Simulation summary

| formula | space group | system | functional | remark | result | experiment |
|---|---|---|---|---|---|---|
| K<sub>4</sub>Se<sub>8</sub>Sn<sub>3</sub> | Ccce | - | r2SCAN+rVV10 | - | volume per atom 30.9 Å3/atom | - |
| LiAlMo<sub>2</sub>O<sub>8</sub> (lithium aluminum molybdate) | P-1 | - | HSEsol | - | magnetic moment 0.00 μ_B/atom | - |
| Ca4Mg[B4O6(OH)6](CO3)2 | C2/m | - | r2SCAN+rVV10 | - | main component V<sub>zz</sub> of the EFG tensor at Ca -2.15 ×10²¹ V/m²; EFG asymmetry parameter η at the Ca site 0.82; magnitude of e²qQ/h at the Ca site 2.12 MHz; highest Ca NQR frequency 0.421 MHz; main component V<sub>zz</sub> of the EFG tensor at Mg 2.16 ×10²¹ V/m²; EFG asymmetry parameter η at the Mg site 0.85 | - |
| CdP<sub>2</sub> (cadmium diphosphide) | I4<sub>1</sub>22 | - | DFT-HSE06 | - | calculated lowest direct bandgap 2.188 eV | CdP2 (P43212): band gap = 2.02 eV (single crystal, 293 K) |
| cubic pyrochlore Cd<sub>2</sub>O<sub>7</sub>Re<sub>2</sub> | - | - | DFT-r2SCAN | - | ε<sub>2</sub> at 3 eV excluding the intraband (Drude) term 1.9; ε<sub>2</sub> at 5 eV excluding the intraband (Drude) term 4.9 | - |
| 4H-silicon carbide | P6<sub>3</sub>mc | Mo atom occupying a C lattice site, site 2b at 1/3 2/3 0.44, in the growth that favours it most | r2SCAN with HSE06 band edges | further charges may be stable | formation energy at the VBM for charge state +3 5.00 eV; formation energy at the VBM for charge state +2 5.56 eV; formation energy at the VBM for charge state +1 6.87 eV; formation energy at the VBM for charge state 0 8.68 eV; formation energy at the VBM for charge state -1 11.71 eV; formation energy at the VBM for charge state -2 15.20 eV | - |
| MoO<sub>3</sub> (molybdenum(VI) oxide) | P6<sub>3</sub>/m | H interstitial, in equilibrium with the phases into which the crystal would decompose | r2SCAN with HSE06 band edges | - | formation energy at the VBM for charge state +1 -1.77 eV; formation energy at the VBM for charge state 0 1.53 eV | - |
| ordered SnAs<sub>0.5</sub>P<sub>0.5</sub> | Amm2 | - | DFT-r2SCAN | - | second-order elastic constant C<sub>44</sub> 20.8 GPa; second-order elastic constant C<sub>55</sub> 22.2 GPa; second-order elastic constant C<sub>66</sub> 53.8 GPa | - |
| CSTe<sub>2</sub>Y<sub>4</sub> | P2/m | - | DFT-r2SCAN | - | volume per atom 23.8 Å3/atom | - |
| Ni<sub>2</sub>ScSn<sub>2</sub>Ti | R3m | - | DFT-r2SCAN | - | Sn 5s orbital occupancy per atom 1.4; occupied Sn 5s band centre relative to E<sub>F</sub> -7.48 eV; Sn 5p orbital occupancy per atom 3.2; occupied Sn 5p band centre relative to E<sub>F</sub> -2.37 eV | - |
| CuLiO<sub>4</sub>Sc<sub>2</sub> | R-3m | 1 + 1 superlattice | TASK | doubtful | directional harmonic mean hole mass ⟨1/m<sub>h</sub>*⟩⁻¹ 5.670 m₀ | - |
| K2NiF4-type Ca2SiO4 | I4/mmm | - | DFT-r2SCAN | - | main component V<sub>zz</sub> of the EFG tensor at Ca -1.34 ×10²¹ V/m²; EFG asymmetry parameter η at the Ca site 0.00; magnitude of e²qQ/h at the Ca site 1.32 MHz; highest Ca NQR frequency 0.284 MHz; main component V<sub>zz</sub> of the EFG tensor at Si -1.93 ×10²¹ V/m²; EFG asymmetry parameter η at the Si site 0.00 | - |
| CoRuTa | P6<sub>3</sub>/mmc | -3% uniaxial strain along [0001] | DFT-r2SCAN | - | density of states N(E) averaged over approximately E<sub>F</sub> ± 0.2 eV 0.588 states/eV per atom; strain energy 16.18 meV/atom; axial stress under uniaxial loading (tensile positive) -13.09 GPa | - |
| Ga<sub>3</sub>Y<sub>5</sub> (010) surface | C2/m | terminated by Y<sub>2</sub>Ga<sub>2</sub> over 2 Y | DFT-r2SCAN | - | work function Φ 3.35 eV | - |
| BBi<sub>3</sub>O<sub>9</sub>Te | P6<sub>3</sub> | Bi vacancy | r2SCAN with HSE06 band edges | further charges may be stable | unpaired electron count at charge +1 0.00; unpaired electron count at charge -2 1; unpaired electron count at charge -3 0.00 | - |
| ZrCoBi | F-43m | O on Bi's site | r2SCAN with HSE06 band edges | - | unpaired electron count at charge -2 1 | - |
| Cu<sub>2</sub>MgY | Fm-3m | - | SevenNet-l3i5 (machine-learned potential) | - | Voigt–Reuss–Hill shear modulus 23.79 GPa; Hill Young's modulus E<sub>H</sub> 64.29 GPa; elastic stiffness constant C<sub>11</sub> 102.6 GPa; elastic stiffness constant C<sub>12</sub> 56.80 GPa; elastic stiffness constant C<sub>44</sub> 24.39 GPa; Poisson's ratio from the Hill-averaged bulk and shear moduli 0.351 | - |
| GeNi<sub>2</sub>SiY | Pma2 | 2 + 2 superlattice | DFT-PBEsol | - | density of states N(E) averaged over approximately E<sub>F</sub> ± 0.4 eV 0.528 states/eV per atom; Voigt–Reuss–Hill shear modulus 66.00 GPa; Hill Young's modulus E<sub>H</sub> 171.8 GPa; Poisson's ratio from the Hill-averaged bulk and shear moduli 0.302; longitudinal acoustic velocity (polycrystalline average) 5.841 km s⁻¹; polycrystalline shear wave velocity 3.111 km s⁻¹ | - |
| stannite Cu<sub>2</sub>SiTe<sub>4</sub>Zn | I-42m | - | DD-r2SCANH with spin-orbit coupling | - | calculated energy band gap 0.78 eV | band gap = 1.47 eV (stannite, 300 K, direct) |
| CaYCo4Ge4 | P4/mmm | - | DFT-r2SCAN | - | B<sub>0</sub> 98 GPa | - |
| Ba<sub>3</sub>Nb<sub>2</sub>O<sub>7</sub> | I4/mmm | - | DFT-r2SCAN | - | a-axis resistivity at 300 K 14 μΩ cm; ρ<sub>c</sub>(300 K) 230 μΩ cm | - |
| K<sub>x</sub>Ag<sub>1−x</sub>NbO<sub>3</sub> (x = 0.5)/BiSc<sub>x</sub>Lu<sub>1−x</sub>O<sub>3</sub> (x = 0.75) heterostructure, strained to KNbO<sub>3</sub> (001) | - | - | a dielectric-dependent hybrid + SOC | - | valence band lineup (K<sub>0.5</sub>Ag<sub>0.5</sub>NbO<sub>3</sub> measured from BiSc<sub>0.75</sub>Lu<sub>0.25</sub>O<sub>3</sub>) -0.287 eV; calculated energy gap of K<sub>0.5</sub>Ag<sub>0.5</sub>NbO<sub>3</sub> 2.712 eV; calculated energy gap of BiSc<sub>0.75</sub>Lu<sub>0.25</sub>O<sub>3</sub> 3.555 eV | - |
| YbSnTeO6 | P312 | - | DFT-r2SCAN | - | oxygen 2p density of states at the Fermi energy per eV per oxygen atom 0.050 | - |
| C<sub>15</sub>H<sub>14</sub>N<sub>2</sub>O | P-1 | - | r2SCAN+rVV10 | - | second-order elastic constant C<sub>11</sub> 18.7 GPa; second-order elastic constant C<sub>12</sub> 9.9 GPa; second-order elastic constant C<sub>13</sub> 9.3 GPa; second-order elastic constant C<sub>22</sub> 30.2 GPa; second-order elastic constant C<sub>23</sub> 6.8 GPa; second-order elastic constant C<sub>33</sub> 22.7 GPa | - |